What is the first electron affinity of cadmium? It is zero or negative, since the atom doesn't bind an extra electron.

Indium has a first electron affinity of 37 kJ/mol.

What is the first electron affinity of tin? It is 107 kJ/mol.

The first electron affinity of antimony is 101 kJ/mol.

The measured first electron affinity of tellurium is 190 kJ/mol.

The first electron affinity of iodine is 295 kJ/mol.